First-principles data

PBEsol predicts that MgHgGe2As3P (P1) has a minimum optical phonon frequency ω_min at the Γ point (imaginary modes negative) of 39.17 1/cm.

r2SCAN+rVV10 predicts that K3ScS3 (C2/m) has a hull distance of 28 meV atom⁻¹, an atomisation energy per atom of 4.01 eV atom⁻¹ and a crystallographic density Dx of 2.02 g/cm³.

r2SCAN predicts that YPtP (P6_3/mmc) has a product of resistivity and electron mean free path along the least favourable axis of 24.0 ×10⁻¹⁶ Ω m².

r2SCAN predicts that Mn3Pt (Pm-3n) (spins up-up-down) has a computed bandgap of 0.00 eV. Experimentally, Mn3Pt (cubic L1_2, Pm-3m) has a band gap of 0 eV (metallic, no gap).